Simulation summary

## cubic Ag$_7$AsS$_6$ in P2$_1$3
OFR2 results
lattice constant a: 10.406 Å
experimental value: a = 10.475 Å (diffraction)